Mg3S2Te (P-3m1), -2% uniaxial strain along [11-20]; HSE06; avg. transverse strain ε_T 0.475 %
molybdenum phosphide (Cmcm), on the lattice of CrP; PBEsol (remark: without LO-TO splitting); highest phonon wavenumber at q = 0 (without LO–TO splitting) 608 1/cm [expt.: unstrained MoP (P-6m2): highest zone-centre phonon = 409 cm⁻¹ (single crystal, Raman at room temperature)]
NaPu2F7 (R-3m); r²SCAN shifted to the HSE06 gap; RI (long-wavelength limit) 1.53; ion-clamped dielectric constant 2.34; n at 589 nm 1.54; birefringence in the long-wavelength limit 0.041; birefringence value (Δn) at λ = 589 nm 0.043; Abbe number 68
intermetallic Mg5RhPt4 (P4/mmm); r²SCAN; distance between the nearest magnesium and rhodium atoms 2.67 Å; distance between the nearest magnesium and platinum atoms 2.71 Å
CuInSiSe4(121) (I-4); r²SCAN+rVV10 (remark: may be polar); specific surface energy 0.52 J m-2
magnesium cobalt niobium oxide (Mg2CoNb2O8) (C2/c); r²SCAN+U; bulk modulus divided by modulus of rigidity 2.27; longitudinal sound velocity 7.08 km s⁻¹; transverse sound velocity 3.73 km s⁻¹; average sound speed v_avg 4.17 km s⁻¹; Debye temperature 557 K; minimal lattice thermal conductivity (k_min) 1.6 W/(m·K)
Ag2CdSiTe4 (I-42m), hole-type charge carriers; HSE06 with spin–orbit coupling; maximum PF/τ at 300 K 8.2 ×10¹⁰ W/(m K² s); maximum PF/τ at 600 K 25 ×10¹⁰ W/(m K² s); maximum PF/τ at 900 K 43 ×10¹⁰ W/(m K² s)
Y3CuSiS7 (P63); r²SCAN; bulk modulus divided by modulus of rigidity 1.94; longitudinal sound velocity 5.56 km s⁻¹; transverse sound velocity 3.07 km s⁻¹; average sound speed v_avg 3.42 km s⁻¹; Debye temperature 375 K; minimal lattice thermal conductivity (k_min) 0.88 W/(m·K)
lead tin sulfide (Pb4SnS5) (C2/m); PBEsol; lowest optical-branch frequency at the BZ center (negative for an imaginary mode) 44.56 1/cm
magnesium cadmium zinc selenide (MgCd2ZnSe4) (I-4), v_Zn; r²SCAN+rVV10 with HSE06 band edges (remark: further charges may be stable); FWHM at 300 K of the luminescence from electron capture by a centre of charge -1 0.39 eV
CdZn2Se2Te (P3m1); PET-OMat-S+D3(BJ) (machine-learned potential); lowest optical-branch frequency at the BZ center (negative for an imaginary mode) 27.25 1/cm
β-manganese sulfide (F-43m); r²SCAN; average on-site harmonic force constant for manganese 112 N/m; average on-site harmonic force constant for sulfur 131 N/m